DFT results

formula & symmetry & system & method & remark & result & observed \\
\hline
Sr$_{3}$BaAsSe$_{2}$I & Pm & - & DFT (PBEsol) & - & mean atomic volume 33.1 Å³/atom & - \\
alpha-Al$_{2}$O$_{3}$ & - & Ti dopant on an Al site complexed with a La dopant on an Al site (Ti$_\text{Al}$–La$_\text{Al}$) & hybrid DFT (HSE06) & - & (0/−) charge transition level above the VBM 6.15 eV; (0/−) charge transition level below the CBM 1.96 eV; (−/2−) charge transition level above the VBM 8.02 eV; (−/2−) charge transition level below the CBM 0.09 eV & - \\
SnNiNb & F$\bar{4}$3m & at a pressure of 1.5 GPa & HSE12s & - & density of states within about 0.2 eV of the Fermi energy 0.714 states/eV per atom; Fermi-surface average of v$_{F}$ 3.640 10⁵ m/s & - \\
Zn$_{3}$MgSe$_{4}$ & P$\bar{4}$3m & Al dopant on a Mg site (Al$_\text{Mg}$), under the most favorable growth conditions for the defect & r2SCAN with HSE06 band edges & - & defect formation energy with E$_{F}$ halfway between the VBM and CBM -0.52 eV & - \\
CdBiSb & P1 & - & r2SCAN+rVV10 & - & DOS at the Fermi level (SOC included) 0.43 per eV per atom & - \\
CuCs$_{2}$Cl$_{4}$ & Pnma & - & SCAN & - & G$_{iso}$ 5.34 GPa; tensile modulus (isotropic) 14.3 GPa; effective isotropic Poisson ratio 0.339; single-crystal elastic constant C11 25.1 GPa; single-crystal elastic constant C12 7.2 GPa; single-crystal elastic constant C13 11.7 GPa & - \\
Ta$_{2}$MgO$_{6}$ & P321 & - & r2SCAN shifted to the HSE06 gap & - & refractive index n (λ → ∞) 2.12; clamped-ion dielectric permittivity ε(∞) 4.49; index of refraction at 589 nm 2.17; long-wavelength birefringence 0.075; birefringence at a wavelength of 589 nm 0.088; Abbe value 31 & Ta2MgO6 (P42/mnm): refractive index 2.07 (in the basal plane, direct focusing in a polarizing microscope) \\
C$_{16}$H$_{12}$N$_{8}$Te$_{2}$ & P$\bar{1}$ & - & r2SCAN+D3(BJ) & - & mean atomic volume 11.2 Å³/atom & - \\
C in place of Ge or Si at the interface of Si0.5Ge0.5 on Si(110) & - & 0.6×10¹⁴ per cm² & DFT (r2SCAN) & the alloy is an ordered stand-in & segregation energy from bulk Si -0.08 eV; bulk-to-interface segregation energy ΔE$_{seg}$ (Si$_{0.5}$Ge$_{0.5}$ bulk reference) -0.15 eV; change in the band offsets of Si$_{0.5}$Ge$_{0.5}$ relative to Si 0.00 eV & - \\
ZnIrLaCa & Amm2 & -0.75% strain applied along the [001] axis & rev-vdW-DF2 & - & computed band gap 0.00 eV & - \\
Ba4SeS3 & Cmmm & La on Ba's site, site 4g at 0.24 0 0, in the growth that favours it most & r2SCAN+rVV10 with HSE06 band edges & further charges may be stable & energy of formation for net charge +1 with the electron chemical potential at the VBM -2.61 eV; energy of formation for net charge 0 with the electron chemical potential at the VBM 0.35 eV & - \\
BaRh2Sb & R-3m & - & r2SCAN+rVV10 & - & interband contribution to ε$_{2}$ at 3 eV 12; interband contribution to ε$_{2}$ at 5 eV 4.8 & - \\
La2Pt3P & Fmmm & - & DFT (r2SCAN) & - & 400–700 nm absorption cross section per volume of a sphere in water in the small-particle limit 15 μm²/μm³; 700–1350 nm absorption cross section per volume of a sphere in water in the small-particle limit 4.7 μm²/μm³ & - \\
V$_{5}$Ta & P$\bar{3}$m1 & - & PET-MAD-S 1.6 (machine-learned potential) & - & wavenumber of the lowest-lying optical phonon at the Brillouin zone centre (negative if imaginary) 141.3 cm⁻¹ & - \\
Au$_{2}$Tl$_{2}$P$_{2}$Se$_{6}$ & C2/m & - & DFT (r2SCAN) & - & non-SOC r2SCAN band gap 1.14 eV & - \\
CrVO3 & R-3 & - & r2SCAN+U & - & effective hole mass parallel to the ab plane 14 m_0 & - \\